First-principles data

CdS(0001) contacted by Mo
functional: r2SCAN with HSE06 band edges
remark: this method failed a lab check: a barrier's change between two contacts on one III–V crystal; this method failed a lab check: a barrier's change between two nitrides or other such compounds on Si or Ge
electron barrier: -0.0588 eV
hole barrier: 2.22 eV

Heusler Co2TiAl
functional: vdW-DF3-opt2
energy of formation: -0.64 eV per atom
experiment: formation enthalpy = -220 kJ/mol (powder, 298 K, high-temperature direct synthesis calorimetry)

orthorhombic Sr3SbP [Pnma, no. 62], (010) facet, terminated by a half layer of SrSb, with Sr beneath, from the bulk band edges
functional: DFT-HSE06
surface ionization energy: 3.94 eV

orthorhombic Zr2AlSn3 [Amm2, no. 38]
functional: DFT-r2SCAN
elastic constant (C44): 67.6 GPa
elastic constant (C55): 68.5 GPa
elastic constant (C66): 101 GPa

tetragonal URh2Ge2 [I4/mmm, no. 139], (101) facet, Rh-terminated, with Ge beneath and, on the other side, U-terminated, with Rh beneath
functional: DFT-r2SCAN
mean surface energy: 1.51 J/m²
mean tensile surface stress averaged over directions: 0.8 N/m

Bi3SbS3Te3 [Pm], -2.4% uniaxial strain along [010]
functional: r2SCAN+D3(BJ)
longest distance from Sb to its first shell of neighbours: 2.971 Å
mean transverse strain: 0.761 %

orthorhombic ZnInCrS4 [Imma, no. 74]
functional: DFT-r2SCAN
largest spin moment within a sphere: 2.78 μB
best other order less best altermagnet: -25 meV per magnetic atom

SrCu2Al [R3m]
functional: DFT-r2SCAN
states at the Fermi level: 0.43 per eV per atom